Compound & Space group & System & Theory & Remark & Result & observed \\
\hline
V$_{5}$Al & Cmmm, #65 & - & r2SCAN meta-GGA & metallic, and in good metals electrons carry most of the heat & electronic thermal conductivity by Wiedemann Franz at 300 K 13 W/(m K); bulk over shear modulus 1.91; longitudinal sound speed 6.63 km/s; transverse sound speed 3.68 km/s; mean sound speed 4.10 km/s; Debye temperature 507 K; minimum lattice thermal conductivity 1.3 W/(m K) & - \\
MoPt2-type VPt2 & Immm & - & r2SCAN meta-GGA & metallic, and in good metals electrons carry most of the heat & electronic thermal conductivity by Wiedemann Franz at 300 K (PBEsol) 55 W/(m K); bulk over shear modulus 2.02; longitudinal sound speed 4.87 km/s; transverse sound speed 2.66 km/s; mean sound speed 2.97 km/s; Debye temperature 362 K; minimum lattice thermal conductivity 0.95 W/(m K) & - \\
Ca2Mg3Zn & R-3m & - & r2SCAN meta-GGA & metallic, and in good metals electrons carry most of the heat & electronic thermal conductivity by Wiedemann Franz at 300 K 51 W/(m K); bulk over shear modulus 1.50; longitudinal sound speed 5.28 km/s; transverse sound speed 3.14 km/s; mean sound speed 3.48 km/s; Debye temperature 350 K; minimum lattice thermal conductivity 0.73 W/(m K) & - \\
Mg4PdAl & I422 & - & r2SCAN meta-GGA & metallic, and in good metals electrons carry most of the heat & electronic thermal conductivity by Wiedemann Franz at 300 K 88 W/(m K); bulk over shear modulus 3.57; longitudinal sound speed 5.13 km/s; transverse sound speed 2.32 km/s; mean sound speed 2.61 km/s; Debye temperature 289 K; minimum lattice thermal conductivity 0.75 W/(m K) & - \\
Sc$_{3}$RuPd$_{2}$ & P4/mmm, #123 & - & r2SCAN meta-GGA & metallic, and in good metals electrons carry most of the heat & electronic thermal conductivity by Wiedemann Franz at 300 K 76 W/(m K); bulk over shear modulus 3.00; longitudinal sound speed 5.10 km/s; transverse sound speed 2.45 km/s; mean sound speed 2.75 km/s; Debye temperature 317 K; minimum lattice thermal conductivity 0.83 W/(m K) & - \\
LuTiSi & P4/nmm & - & r2SCAN meta-GGA & metallic, and in good metals electrons carry most of the heat & electronic thermal conductivity by Wiedemann Franz at 300 K 16 W/(m K); bulk over shear modulus 1.60; longitudinal sound speed 5.11 km/s; transverse sound speed 2.98 km/s; mean sound speed 3.31 km/s; Debye temperature 367 K; minimum lattice thermal conductivity 0.85 W/(m K) & - \\
Co$_{2}$FeAl & P4/mmm, #123 & - & r2SCAN meta-GGA & metallic, and in good metals electrons carry most of the heat & electronic thermal conductivity by Wiedemann Franz at 300 K (PBEsol) 81 W/(m K); bulk over shear modulus 1.66; longitudinal sound speed 7.01 km/s; transverse sound speed 4.06 km/s; mean sound speed 4.50 km/s; Debye temperature 595 K; minimum lattice thermal conductivity 1.7 W/(m K) & - \\
YTiSi & P4/nmm, #129 & - & r2SCAN meta-GGA & metallic, and in good metals electrons carry most of the heat & electronic thermal conductivity by Wiedemann Franz at 300 K 11 W/(m K); bulk over shear modulus 1.54; longitudinal sound speed 6.28 km/s; transverse sound speed 3.70 km/s; mean sound speed 4.11 km/s; Debye temperature 445 K; minimum lattice thermal conductivity 1.0 W/(m K) & - \\
TaV$_{3}$Mo$_{4}$ & Pmmm, #47 & - & r2SCAN meta-GGA & metallic, and in good metals electrons carry most of the heat & electronic thermal conductivity by Wiedemann Franz at 300 K 110 W/(m K); bulk over shear modulus 3.43; longitudinal sound speed 5.73 km/s; transverse sound speed 2.63 km/s; mean sound speed 2.96 km/s; Debye temperature 358 K; minimum lattice thermal conductivity 1.0 W/(m K) & - \\
ScMg$_{2}$Pd$_{2}$ & C2/m, #12 & - & r2SCAN meta-GGA & metallic, and in good metals electrons carry most of the heat & electronic thermal conductivity by Wiedemann Franz at 300 K (PBEsol) 42 W/(m K); bulk over shear modulus 2.86; longitudinal sound speed 4.75 km/s; transverse sound speed 2.32 km/s; mean sound speed 2.61 km/s; Debye temperature 299 K; minimum lattice thermal conductivity 0.77 W/(m K) & - \\
Nb$_{3}$Au$_{2}$ & I4/mmm, #139 & T/K = 300 & r2SCAN meta-GGA & metallic, and in good metals electrons carry most of the heat; the lattice part leaves out scattering by electrons, so may be too high & electronic thermal conductivity by Wiedemann Franz at 300 K 26 W/(m K); lattice thermal conductivity (a) 7.1 W/(m K); lattice thermal conductivity (b) 7.1 W/(m K); lattice thermal conductivity (c) 4.1 W/(m K) & - \\
Fe7Ni & Im-3m & - & r2SCAN meta-GGA & metallic, and in good metals electrons carry most of the heat & electronic thermal conductivity by Wiedemann Franz at 300 K (PBEsol) 86 W/(m K); bulk over shear modulus 2.13; longitudinal sound speed 6.24 km/s; transverse sound speed 3.36 km/s; mean sound speed 3.75 km/s; Debye temperature 493 K; minimum lattice thermal conductivity 1.4 W/(m K) & - \\
ZrSiTe & P4/nmm, #129 & - & r²SCAN+rVV10 & metallic, and in good metals electrons carry most of the heat & electronic thermal conductivity by Wiedemann Franz at 300 K (r2SCAN) 38 W/(m K); bulk over shear modulus 1.21; longitudinal sound speed 4.24 km/s; transverse sound speed 2.66 km/s; mean sound speed 2.93 km/s; Debye temperature 310 K; minimum lattice thermal conductivity 0.67 W/(m K) & - \\
DyPdZn & P-62m, #189 & - & r2SCAN meta-GGA & metallic, and in good metals electrons carry most of the heat & electronic thermal conductivity by Wiedemann Franz at 300 K 14 W/(m K); bulk over shear modulus 3.73; longitudinal sound speed 3.73 km/s; transverse sound speed 1.66 km/s; mean sound speed 1.87 km/s; Debye temperature 208 K; minimum lattice thermal conductivity 0.55 W/(m K) & - \\
SrLa$_{2}$AlO & P4/mmm, #123 & - & r²SCAN+rVV10 & metallic, and in good metals electrons carry most of the heat & electronic thermal conductivity by Wiedemann Franz at 300 K (PBEsol) 23 W/(m K); bulk over shear modulus 1.53; longitudinal sound speed 4.74 km/s; transverse sound speed 2.80 km/s; mean sound speed 3.10 km/s; Debye temperature 313 K; minimum lattice thermal conductivity 0.66 W/(m K) & - \\
BaZn2Al2 & I4/mmm & - & r2SCAN meta-GGA & metallic, and in good metals electrons carry most of the heat & electronic thermal conductivity by Wiedemann Franz at 300 K (PBEsol) 41 W/(m K); bulk over shear modulus 1.38; longitudinal sound speed 4.67 km/s; transverse sound speed 2.83 km/s; mean sound speed 3.13 km/s; Debye temperature 332 K; minimum lattice thermal conductivity 0.73 W/(m K) & - \\
SmRhSn & P-62m, #189 & - & r2SCAN meta-GGA & metallic, and in good metals electrons carry most of the heat & electronic thermal conductivity by Wiedemann Franz at 300 K 9.8 W/(m K); bulk over shear modulus 3.62; longitudinal sound speed 4.01 km/s; transverse sound speed 1.80 km/s; mean sound speed 2.03 km/s; Debye temperature 217 K; minimum lattice thermal conductivity 0.55 W/(m K) & - \\
fcc Ir & - & - & r2SCAN meta-GGA & metallic, and in good metals electrons carry most of the heat & electronic thermal conductivity by Wiedemann Franz at 300 K 160 W/(m K); bulk over shear modulus 1.59; longitudinal sound speed 5.57 km/s; transverse sound speed 3.26 km/s; mean sound speed 3.62 km/s; Debye temperature 445 K; minimum lattice thermal conductivity 1.1 W/(m K) & longitudinal speed of sound = 5380 m/s (fcc, 293 K), transverse speed of sound = 3050 m/s (fcc), Debye temperature = 420 K (cubic) \\
ordered TaW$_{0.5}$Mo$_{0.5}$ & P4/mmm, #123 & - & r2SCAN meta-GGA & metallic, and in good metals electrons carry most of the heat & electronic thermal conductivity by Wiedemann Franz at 300 K 120 W/(m K); bulk over shear modulus 3.26; longitudinal sound speed 4.69 km/s; transverse sound speed 2.19 km/s; mean sound speed 2.47 km/s; Debye temperature 287 K; minimum lattice thermal conductivity 0.77 W/(m K) & - \\
Ni$_{2}$Ga$_{2}$Al & P-3m1, #164 & - & r2SCAN meta-GGA & metallic, and in good metals electrons carry most of the heat & electronic thermal conductivity by Wiedemann Franz at 300 K 120 W/(m K); bulk over shear modulus 1.74; longitudinal sound speed 6.05 km/s; transverse sound speed 3.45 km/s; mean sound speed 3.83 km/s; Debye temperature 479 K; minimum lattice thermal conductivity 1.3 W/(m K) & - \\
ZrCuSn & Pnma & - & r2SCAN meta-GGA & metallic, and in good metals electrons carry most of the heat & electronic thermal conductivity by Wiedemann Franz at 300 K 23 W/(m K); bulk over shear modulus 2.15; longitudinal sound speed 4.93 km/s; transverse sound speed 2.64 km/s; mean sound speed 2.95 km/s; Debye temperature 331 K; minimum lattice thermal conductivity 0.81 W/(m K) & - \\
YPtSn & P-62m, #189 & - & r2SCAN meta-GGA & metallic, and in good metals electrons carry most of the heat & electronic thermal conductivity by Wiedemann Franz at 300 K 25 W/(m K); bulk over shear modulus 1.99; longitudinal sound speed 4.39 km/s; transverse sound speed 2.40 km/s; mean sound speed 2.68 km/s; Debye temperature 286 K; minimum lattice thermal conductivity 0.66 W/(m K) & - \\
SrMgZnSi$_{2}$ & I-4m2, #119 & - & r2SCAN meta-GGA & metallic, and in good metals electrons carry most of the heat & electronic thermal conductivity by Wiedemann Franz at 300 K 17 W/(m K); bulk over shear modulus 1.37; longitudinal sound speed 5.72 km/s; transverse sound speed 3.48 km/s; mean sound speed 3.84 km/s; Debye temperature 417 K; minimum lattice thermal conductivity 0.94 W/(m K) & - \\
Sr$_{3}$Rh$_{8}$B$_{6}$ & Fmmm, #69 & - & r2SCAN meta-GGA & metallic, and in good metals electrons carry most of the heat & electronic thermal conductivity by Wiedemann Franz at 300 K 31 W/(m K); bulk over shear modulus 1.87; longitudinal sound speed 6.08 km/s; transverse sound speed 3.39 km/s; mean sound speed 3.78 km/s; Debye temperature 467 K; minimum lattice thermal conductivity 1.2 W/(m K) & - \\
ScZnGaSi & Pmmm, #47 & - & r2SCAN meta-GGA & metallic, and in good metals electrons carry most of the heat & electronic thermal conductivity by Wiedemann Franz at 300 K 50 W/(m K); bulk over shear modulus 1.96; longitudinal sound speed 5.32 km/s; transverse sound speed 2.93 km/s; mean sound speed 3.27 km/s; Debye temperature 386 K; minimum lattice thermal conductivity 0.98 W/(m K) & - \\
Mg$_{6}$Ir$_{2}$Au & P-3m1, #164 & - & r2SCAN meta-GGA & metallic, and in good metals electrons carry most of the heat & electronic thermal conductivity by Wiedemann Franz at 300 K 41 W/(m K); bulk over shear modulus 3.13; longitudinal sound speed 4.00 km/s; transverse sound speed 1.89 km/s; mean sound speed 2.13 km/s; Debye temperature 247 K; minimum lattice thermal conductivity 0.66 W/(m K) & - \\
TiNiRuZn & Pmmm, #47 & - & r2SCAN meta-GGA & metallic, and in good metals electrons carry most of the heat & electronic thermal conductivity by Wiedemann Franz at 300 K 54 W/(m K); bulk over shear modulus 2.33; longitudinal sound speed 5.98 km/s; transverse sound speed 3.12 km/s; mean sound speed 3.49 km/s; Debye temperature 442 K; minimum lattice thermal conductivity 1.2 W/(m K) & - \\
Au & R-3m, #166 & - & r2SCAN meta-GGA & metallic, and in good metals electrons carry most of the heat & electronic thermal conductivity by Wiedemann Franz at 300 K 210 W/(m K); bulk over shear modulus 6.85; longitudinal sound speed 3.13 km/s; transverse sound speed 1.09 km/s; mean sound speed 1.24 km/s; Debye temperature 142 K; minimum lattice thermal conductivity 0.44 W/(m K) & Au (Fm-3m): longitudinal speed of sound = 3200 m/s, or 3.2 km/s (298 K, approximate typical value), transverse speed of sound = 1200 m/s (293 K, hard-drawn), mean speed of sound = 1.362 km/s (Debye average of CRC Handbook measured speeds), Debye temperature = 165 K (low-temperature value) \\
BaPt$_{3}$Cu$_{2}$ & P6/mmm, #191 & - & r2SCAN meta-GGA & metallic, and in good metals electrons carry most of the heat & electronic thermal conductivity by Wiedemann Franz at 300 K 40 W/(m K); bulk over shear modulus 2.26; longitudinal sound speed 4.13 km/s; transverse sound speed 2.18 km/s; mean sound speed 2.43 km/s; Debye temperature 276 K; minimum lattice thermal conductivity 0.69 W/(m K) & - \\
Hf$_{2}$N & I4$_{1}$/amd, #141 & - & r2SCAN meta-GGA & metallic, and in good metals electrons carry most of the heat & electronic thermal conductivity by Wiedemann Franz at 300 K 15 W/(m K); bulk over shear modulus 1.93; longitudinal sound speed 4.94 km/s; transverse sound speed 2.73 km/s; mean sound speed 3.04 km/s; Debye temperature 363 K; minimum lattice thermal conductivity 0.93 W/(m K) & - \\
LaPd2Al & R-3m & - & r2SCAN meta-GGA & metallic, and in good metals electrons carry most of the heat & electronic thermal conductivity by Wiedemann Franz at 300 K 44 W/(m K); bulk over shear modulus 2.99; longitudinal sound speed 4.16 km/s; transverse sound speed 2.00 km/s; mean sound speed 2.25 km/s; Debye temperature 243 K; minimum lattice thermal conductivity 0.60 W/(m K) & - \\
Zr$_{2}$PdPtAl$_{2}$ & P-6m2, #187 & - & r2SCAN meta-GGA & metallic, and in good metals electrons carry most of the heat & electronic thermal conductivity by Wiedemann Franz at 300 K (PBEsol) 18 W/(m K); bulk over shear modulus 2.96; longitudinal sound speed 4.90 km/s; transverse sound speed 2.36 km/s; mean sound speed 2.66 km/s; Debye temperature 306 K; minimum lattice thermal conductivity 0.80 W/(m K) & - \\